Task: estimate the PBEsol result for wurtzite cadmium(II) selenide (CdSe).
Answer: softest optical mode frequency at q = 0 (negative if unstable) 29.87 cm⁻¹, average linear CTE at 300 K 3.453 ppm/K, in-plane (⊥ c) coefficient of linear thermal expansion at 300 K 3.943 ppm/K, mean Gruneisen parameter ⟨γ⟩ (300 K) 0.382, heat capacity at constant pressure (300 K) 48.18 J/(mol K) and S at 298.15 K 86.54 J/(mol K)
In the lab, CdSe (P63mc) shows a linear thermal expansion coefficient of 3.8 10⁻⁶/K (300 K), a linear thermal expansion coefficient of 4.13 10⁻⁶/K (in the basal plane, 300 K, handbook value), a heat capacity of 11.855 cal/(mol K) (298 K) and a standard entropy of 83.3 J/(mol K) (hexagonal, 298 K).